Formula  Symmetry  Case  lab value  Theory  Remark  Result
rutile SnO$_2$  P4$_2$/mnm  oxygen–tin divacancy  -  HSE06 hybrid DFT  v_O–v_Sn(+2) can rearrange into a lower defect; the host may rearrange around v_O–v_Sn(+2); a lower state of v_O–v_Sn(+2) may be missing; v_O–v_Sn can rearrange into a lower defect; v_Sn(0) can rearrange into a lower defect; the host may rearrange around v_Sn(0); v_Sn can rearrange into a lower defect  binding energy for V$_\text{O}^{2+}$ + V$_\text{Sn}^{0}$ ⇌ (V$_\text{O}$-V$_\text{Sn}$)$^{2+}$ (positive = bound) 2.17 eV
CsCl-type ScAg  -  -  volume 19.86 Å³/atom (diffraction)  PET-OMAD-S (machine-learned potential)  -  V/N 19.3 A^3/atom
MnCu$_{14}$Au  Amm2  -  -  r2SCAN meta-GGA  -  abs(m$_{spin}$) on Mn (SOC) 3.94 μ_B
ordered Mg$_{0.5}$Zn$_{0.5}$Se  Pna2$_1$  electrons as charge carriers  -  r²SCAN with spin–orbit coupling  -  Seebeck coefficient (1e+18 cm⁻³ doping, 900 K) -421 uV/K; Seebeck coefficient (1e+19 cm⁻³ doping, 900 K) -230 uV/K; Seebeck coefficient (1e+20 cm⁻³ doping, 900 K) -82 uV/K
HfZr3S6  C2/m  -  -  r2SCAN meta-GGA  -  ε$_2$ at 0.5 eV excluding the intraband (Drude) term 5.1; ε$_2$ at 0.75 eV excluding the intraband (Drude) term 8.2; ε$_2$ at 1 eV excluding the intraband (Drude) term 17; ε$_2$ at 1.25 eV excluding the intraband (Drude) term 15; ε$_2$ at 1.5 eV excluding the intraband (Drude) term 14; ε$_2$ at 2 eV excluding the intraband (Drude) term 5.5
HfPtAu$_2$  Pmmn  -  -  r2SCAN meta-GGA  -  R at λ = 450 nm 49 %; R at λ = 550 nm 47 %; R at λ = 633 nm 44 %; R at λ = 650 nm 44 %
C$_6$H$_{14}$CuO$_8$  P2$_1$/c  -  -  HSE06 hybrid DFT  -  largest absolute integrated magnetization in any Cu atomic sphere 0.79 μ_B
AgCu$_2$SiSe$_4$  I$\bar{4}$2m  -  -  r2SCAN meta-GGA  metallic, and in good metals electrons carry most of the heat  ratio of bulk modulus to shear modulus 3.71; longitudinal elastic wave velocity (v$_l$) 4.09 km/s; shear wave velocity 1.82 km/s; Debye velocity 2.05 km/s; θ$_D$ 219 K; minimum lattice thermal conductivity 0.55 W/(m K)
NiAs-type MgTe  P63/mmc  As on Te's site  -  the study of a defect (r²SCAN+rVV10, along one configuration coordinate)  -  FWHM of the defect emission band at 300 K 0.36 eV; Huang-Rhys factor of the defect 17.1
C22H12MnO8  P-1  at 300 K  -  r²SCAN+rVV10  -  median mean free path Λ of thermal energy carriers 14 nm; median heat-carrier speed 2.8 km/s; median lifetime of heat-carrying phonons 4.4 ps
In$_5$N$_2$P$_2$As  Imm2  -  -  r²SCAN+D4  -  V/N 21.3 A^3/atom
BaAg2MgV2O8  P-3  Al on Mg's site  -  r²SCAN with HSE06 band edges  further charges may be stable  E(0/1+) - E$_{VBM}$ 3.37 eV; donor ionization energy (0/1+) 1.06 eV
Rh$_3$InSnSe$_2$  R$\bar{3}$m  electrons as charge carriers  -  HSE06 with spin–orbit coupling  -  Seebeck coefficient (1e+18 cm⁻³ doping, 600 K) -25 uV/K; Seebeck coefficient (1e+19 cm⁻³ doping, 600 K) -26 uV/K; Seebeck coefficient (1e+20 cm⁻³ doping, 600 K) -30 uV/K; Seebeck coefficient (1e+21 cm⁻³ doping, 600 K) -51 uV/K
RhBi$_2$  P2$_1$/c  -  -  r²SCAN with spin–orbit coupling  The undoped crystal's own electrons and holes change the coefficient by 10 μV/K or more up to 10²⁰ per cm³ at 300 K, up to 10²¹ at 600 K and up to 10²¹ at 900 K, and the second set's often at heavier doping and lower temperature too. Those values, of which some even have their sign reversed, hang on the overlap, and on giving electrons and holes the same relaxation time. HSE06 gives these bands no gap  smallest principal value of intrinsic σ/τ at 300 K 9.0 ×10¹⁸ per Ω m s; smallest principal value of intrinsic σ/τ at 600 K 16 ×10¹⁸ per Ω m s; smallest principal value of intrinsic σ/τ at 900 K 27 ×10¹⁸ per Ω m s
Rb  -  (001) film, about 11 Å thick  -  DFT (PBEsol)  doubtful  DOS within ~0.2 eV of E$_F$ 1.152 states/eV per atom
amorphous zinc-tin-oxygen (20 at.% Zn, 20 at.% Sn and 60 at.% O)  -  holes trapped by the film itself, site-averaged  -  HSE06 hybrid DFT  this method failed its lab check; a learned potential made the glass  defect U_eff, charge state +1 -0.40 eV